How well do first-principles methods describe U3Si2C2 (I4/mmm)?

Lattice constant c. Calculations give 16.52 Å with DFT (PBEsol). In the lab it is 18.882 Å (single crystal, X-ray diffraction).

Lattice constant a. Calculations give 3.607 Å with DFT (PBEsol). Measurements give 3.574 Å (single crystal, X-ray diffraction).